[r2SCAN] Zr3PdIn4 (space group P4/mmm): imaginary part of the interband dielectric function at 0.5 eV = 54, imaginary part of the interband dielectric function at 0.75 eV = 41, imaginary part of the interband dielectric function at 1 eV = 30, imaginary part of the interband dielectric function at 1.25 eV = 21, imaginary part of the interband dielectric function at 1.5 eV = 18, imaginary part of the interband dielectric function at 2 eV = 16
[r2SCAN+rVV10] La4SnSb2 (space group I-42d, No. 122): net spin moment = 0.0 Bohr magnetons per atom
[r2SCAN] PtZnGa2 (space group Cmcm, No. 63): n(Pt 5d) per atom summed over filled states = 9.0, Pt 5d-band center vs. EF (occupied states) = -4.14 eV, n(Zn 3d) per atom summed over filled states = 10, Zn 3d-band center vs. EF (occupied states) = -7.53 eV, n(Ga 4s) per atom summed over filled states = 1.2, Ga 4s-band center vs. EF (occupied states) = -6.71 eV
[r2SCAN+D3(BJ)] NbWO4 (space group Pm): calculated energy band gap = 0.0 eV
[r2SCAN] Si2C(111) (space group P43212, No. 96): γ_surf = 1.6 J/m²
[r2SCAN + SOC] half-Heusler HfIrSb: σ/τ (undoped, 600 K) = 4.3e-05 ×10¹⁸ per Ω m s, σ/τ (undoped, 900 K) = 0.0035 ×10¹⁸ per Ω m s
[r2SCAN with HSE06 band edges] Ca2ZnN2 (space group I4/mmm, No. 139), C_N, in the growth limit that most favours this defect: defect formation energy E^f for a mid-gap Fermi level = 2.70 eV
[HSE06] Mn3HgS2Se2 (space group R3m, No. 160): calculated energy band gap = 0.9 eV
[r2SCAN+rVV10] Rb2K3NpS6 (space group C2/m, No. 12), 237Np Mössbauer parameters: Np isomer shift δ (vs. NpAl2) = -48 mm/s
[r2SCAN] Y5Ru2Zn (space group I4/mcm, No. 140), 99Ru Mössbauer parameters: ruthenium isomer shift referenced to metallic ruthenium = 0.23 mm/s, nuclear quadrupole coupling constant of ruthenium = -0.40 mm/s, electric field gradient Vzz at Ru = -5.12 ×10²¹ V/m², EFG asymmetry (Ru) = 0.16
[r2SCAN with HSE06 band edges] Mg3As2 (space group Ia-3), interstitial As (remark: further charges may be stable): triple donor level (3+/2+) above Ev = 0.43 eV, triple donor level (3+/2+) below Ec = 1.62 eV, double donor level (2+/+) above Ev = 0.51 eV, double donor level (2+/+) below Ec = 1.54 eV, acceptor level (0/−) above Ev = 1.11 eV, acceptor level (0/−) below Ec = 0.94 eV
[r2SCAN] LaTiSbO6 (space group P312, No. 149), 300 K: force from third-order IFCs as % of that from second-order IFCs at classical thermal displacements = 15, four-phonon scattering as a percentage of all scattering of heat-carrying phonons = 5, tunnelling contribution as a percentage of thermal conductivity = 5
[HSE06] KRhAs2O7 (space group P-1, No. 2): calculated energy band gap = 3.4 eV
[PET-OMat-S (machine-learned potential)] Rb2LaBiS4 (space group P2/m, No. 10), under 1 GPa pressure: V/N = 29 Å³/atom
[PBEsol] Mg2C3 (space group Pnnm, No. 58), under biaxial strain of -2% in the (001) plane: me* = 0.46 m₀
[r2SCAN] ScZr2Ir (space group Immm, No. 71): imaginary part of the interband dielectric function at 0.5 eV = 51, imaginary part of the interband dielectric function at 0.75 eV = 44, imaginary part of the interband dielectric function at 1 eV = 29, imaginary part of the interband dielectric function at 1.25 eV = 26, imaginary part of the interband dielectric function at 1.5 eV = 25, imaginary part of the interband dielectric function at 2 eV = 24
[HSE06 + SOC] In0.9375Ga0.0625As0.9375P0.0625/In0.9375Al0.0625As0.4375P0.5625 interface on AlAs0.375Sb0.625(001): CBO (In0.9375Al0.0625As0.4375P0.5625 relative to In0.9375Ga0.0625As0.9375P0.0625) = 0.312 eV, VBO (In0.9375Ga0.0625As0.9375P0.0625 relative to In0.9375Al0.0625As0.4375P0.5625) = 0.265 eV, calculated band gap Eg of In0.9375Ga0.0625As0.9375P0.0625 = 0.398 eV, calculated band gap Eg of In0.9375Al0.0625As0.4375P0.5625 = 0.975 eV
[r2SCAN] AgMg2InS4(110) (space group I-42m, No. 121), top layer AgInS2, then Mg2S2, from the bulk band edges: E_vac − E_VBM = 6.4 eV
[r2SCAN+rVV10] C18H18O6Zn (space group C2): V/N = 9 Å³/atom [experimental value: volume = 9.98 Å³/atom (299 K, diffraction)]
[r2SCAN] Ba3Pt2Au4 (space group C2/m, No. 12): real part of the dielectric function at 633 nm = 5.5, dielectric loss factor ε″ at 633 nm wavelength = 9.3
[r2SCAN+rVV10] PbLu2Br2 (space group R-3m, No. 166): electron mass m* in the basal (ab) plane = 0.24 m₀, me*[001] = 2.8 m₀
[r2SCAN+rVV10] La4BiSe3 (space group Pmmm, No. 47): reflectance dip wavelength = 700 nm, reflectance at the dip = 17 %
[r2SCAN] GaMo4Te4Se4(111) (space group F-43m, No. 216), top layer Ga, then Se, from the bulk band edges: CBM depth below vacuum = 5.1 eV
[HSE06 + SOC] HgxCd1−xS (x = 0.0625)/HgxZn1−xSe (x = 0.5) interface on InP(110): CBO (Hg0.5Zn0.5Se relative to Hg0.0625Cd0.9375S) = -0.354 eV, VBO (Hg0.0625Cd0.9375S relative to Hg0.5Zn0.5Se) = -0.753 eV, calculated band gap Eg of Hg0.0625Cd0.9375S = 1.957 eV, calculated band gap Eg of Hg0.5Zn0.5Se = 0.850 eV
[r2SCAN] Sr2MnS3 (space group Pnma, No. 62): highest spin moment in any atom-centred sphere = 4.06 μB, energy difference E_non-AM − EAM between the most stable non-altermagnetic and altermagnetic orders = -60 meV per magnetic atom
[r2SCAN] CaYRu2In4 (space group Amm2, No. 38): DOS at the Fermi level = 0.42 per eV per atom
[r2SCAN+rVV10] EuOs4Sb12 (space group Im-3): net spin moment = 0.3 Bohr magnetons per atom [experimental value: saturation moment per atom = 0.3529 μB (1.8 K, magnetisation)]
[r2SCAN] Ir3InB2 (space group P-62m): net spin moment = 0.0 Bohr magnetons per atom
[r2SCAN] La6TaO12 (space group R-3, No. 148): first moment of the normalized lanthanum partial phonon density of states = 122 cm⁻¹, first moment of the normalized tantalum partial phonon density of states = 148 cm⁻¹, first moment of the normalized oxygen partial phonon density of states = 338 cm⁻¹
[r2SCAN+U] KCeCr2O8 (space group P-3m1, No. 164): electron mass m* in the basal (ab) plane = 2.2 m₀, me*[001] = 24 m₀
[r2SCAN] SrCa4Si2 (space group Pbam, No. 55): heat of formation = -0.3 eV atom⁻¹
[r2SCAN] Rb2PdF6 (space group P63mc, No. 186): elastic tensor component C11 = 44.3 GPa, elastic tensor component C12 = 17.0 GPa, elastic tensor component C13 = 16.2 GPa, elastic tensor component C33 = 37.0 GPa, elastic tensor component C44 = 11.8 GPa